monoclinic hafnia, La at the Hf position; PBE0; (-/0) thermodynamic transition level above the valence band edge 1.12 eV
corundum-type indium(III) sulfide, +1% biaxial strain parallel to (10-10); PBEsol (remark: without LO-TO splitting); top zone-centre optical mode 328 cm^-1; vs expt.: unstrained In2S3 (beta, I41/amd): highest zone-centre phonon 368 cm⁻¹ (300 K, Raman)